Calculated properties

trigonal V₆C₅(0001) grown on orthorhombic CaB₂O₄(101)
functional: r²SCAN+rVV10
shortest interfacial contact distance: 1.41 angstrom
interface dipole: 1.34 eV

SbTi₇ [I4/mmm]
functional: PET-MAD-S 1.6 (machine-learned potential)
elastic stiffness constant C44: 65.84 GPa
isotropic Poisson ratio (VRH): 0.341

O₄VW [P1̄]
functional: r²SCAN+U
modulus of the V atomic spin moment with SO coupling: 1.53 μB
modulus of the W atomic spin moment with SO coupling: 0.40 μB

Ga₉La₃Pd₂ [Immm]
functional: r2SCAN
interband part of Im ε(ω) at a photon energy of 0.5 eV: 63
interband part of Im ε(ω) at a photon energy of 0.75 eV: 50
interband part of Im ε(ω) at a photon energy of 1 eV: 35
interband part of Im ε(ω) at a photon energy of 1.25 eV: 37
interband part of Im ε(ω) at a photon energy of 1.5 eV: 35
interband part of Im ε(ω) at a photon energy of 2 eV: 31

Al₂Cl₈CsIn [R3̄]
functional: r²SCAN+rVV10
ab-plane hole mass: 8.7 mₑ
m_h* along c: 30 mₑ

Mg₃O₇Ti₂ [Cmc2₁]
functional: r2SCAN
maximum phonon frequency: 797 cm⁻¹
highest zone-centre LO frequency: 797 cm⁻¹
average phonon frequency ⟨ω⟩: 385 cm⁻¹
Debye temperature from the mean lattice vibrational frequency: 738 K
widest gap in the phonon density of states: 0 cm⁻¹
zero-point energy (ZPE): 71.6 meV atom⁻¹

ZrTaRh2 [Amm2]
functional: r2SCAN
product of resistivity and electron mean free path along the least favourable axis: 21.9 ×10⁻¹⁶ Ω m²

CaO₆TeTi [P312]
functional: a hybrid's calculation of manganese's light (HSE06 ΔSCF on r²SCAN+U's structure, scaled to measurement)
E_em(Mn²⁺): 2.43 eV

CdKSb [P4/nmm], Tm at the Cd position, in the growth that favours it most
functional: r²SCAN+rVV10 with HSE06 band edges
remark: further charges may be stable
charge-state +1 formation energy (E_F at the VB maximum): -0.09 eV
charge-state 0 formation energy (E_F at the VB maximum): 0.27 eV

potassium metatitanate [Cmcm], electrons
functional: r²SCAN + spin-orbit coupling
thermopower S with 1e+18 carriers/cm³ at 600 K: -714 μV K⁻¹
thermopower S with 1e+19 carriers/cm³ at 600 K: -516 μV K⁻¹
thermopower S with 1e+20 carriers/cm³ at 600 K: -320 μV K⁻¹
thermopower S with 1e+21 carriers/cm³ at 600 K: -140 μV K⁻¹

I₆TeTl₂ [P2₁/c], on the r2SCAN+rVV10 structure
functional: r²SCAN+rVV10 with independent particles and HSE06's gap, where absorption reaches 1 per μm
remark: by direct transitions alone, 0.14 eV above the indirect gap
calculated optical (excitonic) gap: 2.20 eV
measured: optical gap 1.47 eV (optical)

Y4Cu2ZnAl [R-3m]
functional: r2SCAN
average net Bader charge per Y atom: 1.49 e
average net Bader charge per Cu atom: -1.39 e
average net Bader charge per Zn atom: -1.66 e
average net Bader charge per Al atom: -1.55 e

Ba4Zn3F14 [P-62m]
functional: r2SCAN
Fröhlich α (electrons): 4.81
electron polaron binding energy: 196 meV
polaron mass for electrons: 2.1 mₑ
hole polaron coupling constant (Froehlich alpha): 41.9
average LO phonon energy: 38 meV

Ag₄Sc₃Si₄ [Immm]
functional: r2SCAN
elastic constant C44: 60.5 GPa
elastic constant C55: 39.1 GPa
elastic constant C66: 52.4 GPa

Al₂SiU [P4/mmm]
functional: r2SCAN
average net Bader charge per U atom: 0.74 e
average net Bader charge per Al atom: 0.21 e
average net Bader charge per Si atom: -1.17 e

Cu₂KSe₄V [Ama2]
functional: r2SCAN
high-frequency relative permittivity: 6.46
ε_0 − ε_∞: 6.10
real part of the refractive index: 2.54
birefringence Δn: 0.235
below-gap reflectance: 0.189
high-frequency polarizability α_∞: 30.6 Å³ per formula unit